First-principles data

r2SCAN+rVV10 predicts that C10H10ClNO4 [P2_1/m, monoclinic] has a V/N of 9.5 Å^3/atom.
r2SCAN+rVV10 gives BaPd8Bi24 [Pm-3] a V/N of 29.2 Å^3/atom.
DFT (PBEsol) gives SrZnGa2 [Cmcm, orthorhombic] a V/N of 20.7 Å^3/atom.
HSE06+D3 predicts that AgCuMgSiTe4 [I-4, tetragonal] has a V/N of 28.0 Å^3/atom.
DFT (r2SCAN) gives NaCdP [P-6m2, hexagonal] a V/N of 24.2 Å^3/atom.
DFT (r2SCAN) predicts that Mn6Ga2C [P4/mmm, tetragonal] has a V/N of 13.3 Å^3/atom.
r2SCAN+D3(BJ) predicts that ordered In0.5Ga0.5Se [P3m1, trigonal] (P = 1 GPa) has a V/N of 26.0 Å^3/atom.
Experimentally, BaCaSiO4 (P63mc) has a volume of 13.17 Å³/atom (diffraction). PBE0 gives BaCaSiO4 [P212121] a V/N of 14.0 Å^3/atom.
DFT (r2SCAN) gives Co2NbIn [Fm-3m, cubic] a V/N of 14.5 Å^3/atom.
DFT (r2SCAN) gives Pd5Cu2In [I4/mmm] a V/N of 14.7 Å^3/atom.
DFT (PBEsol) predicts that LiTiZnGa [Pmmm, orthorhombic] has a V/N of 14.7 Å^3/atom.
DFT (r2SCAN) gives VMnRhIr [Pmmm] a V/N of 13.6 Å^3/atom.
DFT (r2SCAN) gives Zr5Fe2 [C2/c, monoclinic] a V/N of 19.8 Å^3/atom.
DFT (r2SCAN) predicts that Be4Ga5Al3O16 [P-1, triclinic] has a V/N of 8.7 Å^3/atom.
DFT (r2SCAN) gives Nb2WCo4Ag [Pmmm] (+1.5% uniaxial strain along [100]) a V/N of 13.4 Å^3/atom.
As measured, Y2Si2O7 (C2/m) has a volume of 12.92 Å³/atom (280 K, diffraction). DFT (r2SCAN) gives gamma-yttrium pyrosilicate a V/N of 12.9 Å^3/atom.
Experimentally, NbNi3 (I4/mmm) has a volume of 12.14 Å³/atom (diffraction). OFR2 gives γ''-NbNi3 a V/N of 11.9 Å^3/atom.
r2SCAN+rVV10 predicts that AgCd2GaSe2S2 [Cm, monoclinic] has a V/N of 24.6 Å^3/atom.
hybrid DFT (HSE06) predicts that TiV4MoO9 [P-1, triclinic] has a V/N of 10.3 Å^3/atom.
DFT (r2SCAN) gives BaLaRh2In4 [Amm2, orthorhombic] a V/N of 24.3 Å^3/atom.
DFT (PBEsol) predicts that CsNaMg2Sb2 [P4mm, tetragonal] has a V/N of 33.5 Å^3/atom.
DFT (PBEsol) gives Sc2Pd2Sn [P4/mbm, tetragonal] a V/N of 18.5 Å^3/atom.
DFT (PBEsol) predicts that ScMo5 [C2/m, monoclinic] has a V/N of 15.9 Å^3/atom.
PET-OMat-S (machine-learned potential) predicts that LaCoNb2O7Br [P4/mmm, tetragonal] has a V/N of 15.5 Å^3/atom.